chalcopyrite magnesium silicon diphosphide / r²SCANh / computed min. direct gap: 2.08 eV / density: 2.29 g cm⁻³ / decomposition energy (negative if stable): -78 meV/atom [measured: band gap = 2.34 eV (chalcopyrite, UV-vis-NIR transmittance), density = 2.29 g/cm³ (chalcopyrite, from lattice constants)]